First-principles data

Q: What does r2SCAN give for F3 Ga2 O9 P3 (P63/m)?
A: The ε(0) is 6.

Q: What does r2SCAN with HSE06 band edges give for interstitial H in Tm6UO12 (R-3) (remark: further charges may be stable)?
A: The full width at half maximum of the emission band at room temperature for hole capture at charge 0 is 0.58 eV.

Task: estimate the HSE06 result for S8 Sc3 Y5 (R-3m).
Answer: calculated bandgap 0.0 eV

Task: estimate the r2SCAN result for Nb1 Ru3 (P63/mmc).
Answer: single-crystal elastic constant C11 384 GPa, single-crystal elastic constant C12 253 GPa, single-crystal elastic constant C13 207 GPa, single-crystal elastic constant C33 482 GPa and single-crystal elastic constant C44 111 GPa

Task: estimate the r2SCAN+rVV10 with HSE06 band edges result for silicon carbide (111)B (F-43m) deposited on Ca2Pt3O8(0001) (R-3m).
Answer: valence band lineup (SiC measured from Ca2Pt3O8) 1.54 eV and conduction band lineup (SiC measured from Ca2Pt3O8) 0.80 eV

Q: What does r2SCAN+rVV10 give for the 119Sn Mössbauer resonance in Ca5 S11 Sn3 (P-1)?
A: The mean IS (vs. CaSnO3 or SnO2) is 1.33 mm/s.

Task: estimate the r2SCAN+rVV10 result for TiO2–ZrO2 glass (78 mol% TiO2, 22 mol% ZrO2) (remark: a learned potential made the glass).
Answer: average O Born effective charge Z* -2.67 e, average Ti Born effective charge Z* 5.27 e and average Zr Born effective charge Z* 5.57 e

Task: estimate the r2SCAN+rVV10 result for Mn1 Rb1 S3 Th1 (Cmcm).
Answer: manganese site moment 3.68 μ_B and thorium site moment -0.07 μ_B

Task: estimate the vdW-DF-cx result for Al4 Hf1 Sc1 (F-43m).
Answer: incompressibility 108 GPa

Q: What does r2SCAN give for Cu1 Pt6 Y1 (P4/mmm)?
A: The absorptive part of the interband relative permittivity at 0.5 eV is 76, the absorptive part of the interband relative permittivity at 0.75 eV is 70, the absorptive part of the interband relative permittivity at 1 eV is 51, the absorptive part of the interband relative permittivity at 1.25 eV is 38, the absorptive part of the interband relative permittivity at 1.5 eV is 28 and the absorptive part of the interband relative permittivity at 2 eV is 22.

Q: What does r2SCAN+rVV10 give for Ag2 As1 Bi1 Sr2 (P-6m2)?
A: The incompressibility is 48 GPa.

Q: What does r2SCAN+rVV10 give for Au1 Br2 Cl2 Rb1 (C2/c)?
A: The mh* along b is 0.89 mₑ, the effective mass of holes in the c direction is 2.6 mₑ and the mh* normal to the bc plane is 30 mₑ.

In the lab, As2 O3 (P21/c) at ambient pressure shows a volume of 16.56 Å³/atom (diffraction).
Q: What does PBEsol give for As2 O3 (P31c) (at 10 GPa)?
A: The atomic volume is 11 Å3/atom.

Task: estimate the r2SCAN result for Mg1 Sn1 Ta1 (P4/nmm).
Answer: average interband ε₂ between 800 and 2500 nm 14

Q: What does r2SCAN give for Fe4 Ga3 Ti1 (Pmmm)?
A: The Ti 3d orbital occupancy per atom is 3.0, the occupied Ti 3d band centre relative to EF is -2.10 eV, the Fe 3d orbital occupancy per atom is 6.7, the occupied Fe 3d band centre relative to EF is -2.83 eV, the Ga 4s orbital occupancy per atom is 1.1 and the occupied Ga 4s band centre relative to EF is -7.46 eV.

Task: estimate the r2SCAN result for Ag2 Cr1 S6 Ti2 (C2/m).
Answer: average Bader volume per Ag atom 20.2 Å^3, average Bader volume per Cr atom 9.5 Å^3, average Bader volume per Ti atom 9.2 Å^3 and average Bader volume per S atom 23.9 Å^3